Computed values

| Compound | Space group | Case | lab value | Method | Remark | Result |
|---|---|---|---|---|---|---|
| tetragonal NpRh2Si2 | I4/mmm, No. 139 | - | - | r2SCAN meta-GGA | - | density 9.97 g cm⁻³; signed distance to the hull of all other phases (positive above) -105 meV/atom; cohesive energy 5.96 eV per atom; density of states at the Fermi level 0.59 per eV per atom |
| tetragonal Mg2VO4 | I41/amd, No. 141 | - | - | r²SCAN+U | the magnetic order is undecided | largest site-resolved magnetic moment 0.76 μ_B; spontaneous magnetization 0.16 T; min(E_non-FM) − E_FM 0.0 meV per magnetic atom |
| MgGeSe3 | R-3 | - | - | PET-OMAD-S (machine-learned potential) | - | bulk modulus 61 GPa |
| trigonal V2C | P-3m1, No. 164 | - | - | optB88-vdW | - | density of states within about 0.2 eV of the Fermi energy 0.501 states/eV per atom |
| trigonal AlVC2 | P3m1, No. 156 | - | - | rSCAN | doubtful: it includes the strain energy of another functional's geometry | formation energy per atom 0.03 eV per atom |
| orthorhombic RbCu2TaSe4 | Ama2, No. 40 | - | - | HSE06 hybrid DFT | - | calculated E_g (direct) 2.59 eV |
| rhombohedral Y2NiIr6 | R-3m, No. 166 | - | - | r2SCAN meta-GGA | - | shear elastic modulus 87 GPa; Young's modulus 233 GPa |
| tetragonal NbRu2Ir | P4/mmm, No. 123 | - | - | DFT-LDA | - | formation energy per atom -0.33 eV per atom |
| monoclinic MnPtO2 | C2/m, No. 12 | - | - | r2SCAN meta-GGA | - | volume per atom 11.5 Å³/atom |
| Na2FeO4 | Cmcm | - | Na2FeO4 (phase not stated): formation enthalpy -251 kcal/mol | r²SCANh | - | formation energy per atom -1.37 eV per atom |
| Li21Nb3Rh2Te4 | P4/nmm | wavelength: 633, thickness: 10 | - | r2SCAN meta-GGA | - | mean absorption cross section per unit volume of a small sphere in water at wavelengths from 400 to 700 nm 39.0 μm² per μm³; mean absorption cross section per unit volume of a small sphere in water at wavelengths from 700 to 1350 nm 11.7 μm² per μm³; average interband ε_2 from 800 to 2500 nm 20.9 |
| orthorhombic Cu4NiO5 | Imm2, No. 44 | - | - | r2SCAN meta-GGA | - | density 6.62 g cm⁻³; signed distance to the hull of all other phases (positive above) 52 meV/atom; cohesive energy 4.23 eV per atom |
| HgF | I4/mmm | - | formation enthalpy -485 kJ/mol for Hg2F2 (298 K) | r²SCAN+D4 | - | formation energy per atom -1.37 eV per atom |
| rhombohedral DyBO3 | R-3c, No. 167 | - | - | PBEsol, at 300 K with vibrations | - | PBEsol volume at room temperature including vibrational effects 11.83 Å³/atom |
| CsPdF3 | I4/mcm | - | - | r²SCAN+rVV10 | - | total magnetic moment per atom 0.00 μB per atom |
| monoclinic Cu(OH)Cl | P21/c, No. 14 | - | optical gap 2.4 eV (roughly, taking the absorption edge as indirect, at room temperature, by optical absorption, on a powder) | r²SCAN+rVV10 | - | calculated band-gap energy 0.97 eV |
| wurtzite AlN | - | under 1.5 GPa pressure | - | mBJ | - | harmonic mean of the directional hole effective masses 0.752 m₀ |
| tetragonal CsBrCl4 | I4/mcm, No. 140 | - | - | r²SCAN+rVV10 | - | density 2.80 g cm⁻³; signed distance to the hull of all other phases (positive above) 103 meV/atom; cohesive energy 2.11 eV per atom |
| La3GaN | Imma | - | - | r2SCAN meta-GGA | - | total magnetic moment per atom 0.00 μB per atom |
| monoclinic Cu2Mn3O8 | C2/m, No. 12 | - | density 5.23 g/cm³ (monoclinic, single crystal, directly measured density, not X-ray) | r2SCAN meta-GGA | - | density 5.36 g cm⁻³; signed distance to the hull of all other phases (positive above) 12 meV/atom; cohesive energy 4.70 eV per atom |
| orthorhombic SbOBr | Cmcm, No. 63 | - | - | r²SCAN+D4 | - | formation energy per atom -1.09 eV per atom |
| β-GaS | P63/mmc | sheet, 4 layers | - | PBE+D3(BJ) | - | cleavage energy 0.29 J m⁻² |
| triclinic K2Fe6O11 | P1, No. 1 | - | - | r²SCAN+U | - | calculated band-gap energy 0.27 eV |
| BiSb | - | (11-20)-cut slab, about 9 Å thick, with arsenic in place of the outermost antimony | - | DFT (PBEsol) | - | electron affinity (EA) 4.18 eV |